Computed values

## (114)-oriented tetragonal lanthanum orthovanadate surface in I4_1/a
r2SCAN+rVV10 results
E_surf: 1.04 J/m²

## hcp titanium
EAM (force field) results
average volume per atom: 17.9 Å^3/atom
experiment: volume 17.64 Å³/atom (diffraction)

## Rb3TaBr2F6 in C2/m
r2SCAN meta-GGA results
r2SCAN gap without SOC: 3.57 eV

## K3Ni2Cl7 in I4/mmm
r2SCAN+U results
n-type DOS effective mass: 4.7 mₑ
conduction band effective density of states Nc at 300 K: 2.5e+20 per cm³
energy difference from the first conduction band to the next with the same spin: 0.00 eV
effective hole mass: 5.1 mₑ
hole density-of-states effective mass: 8.3 mₑ
NV (300 K): 5.9e+20 per cm³